Simulation summary

compound, space group, case, experiment, functional, remark, result
FeCoCs2S4, Fddd, temp. 300 K, -, r2SCAN+rVV10, "These force constants put the top of the spectrum at 387 cm⁻¹, where frozen waves give 444, so the fit is doubtful", "median phonon group velocity (heat-carrying modes, minimum-κ direction) 1.1 km s⁻¹; median relaxation time of heat-carrying phonons along the lowest-κ direction 7.3 ps"
TcZr8, R32, (01-12) face, -, DFT-r2SCAN, perhaps lowered by a distortion, γ_surf 1.6 J/m2
Ba3PdAs4, Immm, -, -, PET-OMAD-S (machine-learned potential), -, Hill-averaged shear modulus G_H 21.54 GPa; Young's modulus (Voigt–Reuss–Hill average) 56.22 GPa; polycrystalline Poisson's ratio ν (Hill average) 0.305; longitudinal wave velocity of the polycrystalline aggregate 3.647 km s⁻¹; aggregate shear-wave velocity V_S 1.931 km s⁻¹; θ_D from elastic constants 208.2 K
ThSe, Pm-3m, -, -, DFT-r2SCAN, -, Fermi-level DOS including spin-orbit effects 0.40 per eV per atom
CdTe2, Pa-3, -, "CdTe2 (Pa-3): band gap = 1.08 eV (film, indirect gap)", GW (G0W0 from HSE06), -, computed E_g 1.2 eV
BaCuPO4F, P212121, -, -, DFT-r2SCAN, -, "slope of E_g versus pressure -7.4 meV/GPa; computed volume deformation potential of the band gap a_V 0.62 eV; computed rate of change of the minimum vertical gap with the natural logarithm of volume 0.66 eV; volume dependence of the magnetic moment, ∂ln m/∂ln V 0.04; bulk modulus −V(∂P/∂V) 84.0 GPa"
In2Al3CuSe8, P-4, -, -, PET-OMat-S (machine-learned potential), -, elastic stiffness constant C44 25.66 GPa; polycrystalline Poisson's ratio ν (Hill average) 0.250; longitudinal wave velocity of the polycrystalline aggregate 3.612 km s⁻¹; aggregate shear-wave velocity V_S 2.086 km s⁻¹; θ_D from elastic constants 231.6 K
Pd2MgSr8, C2/m, -, -, DFT-r2SCAN, -, atomic volume 40 Å³ per atom
MgAg2SiSe4, I-42m, -, -, r2SCAN and r2SCAN+rVV10, signs depend on the cell's orientation, EO coefficient r41 1.79 pm/V; EO coefficient r63 1.37 pm/V
Tl4WF7, C2/m, -, -, r2SCAN+U, -, a-axis hole effective mass 17 m₀
portlandite (CaO2H2), -, -, -, PBE0, -, computed E_g 6.6 eV
Rh2AcGe, Cmcm, spin-unpolarized, -, DFT-r2SCAN, -, theoretical density 9.91 g/cm3; cohesive energy 5.24 eV per atom; total density of states (TDOS) at E_F 0.526 per eV per atom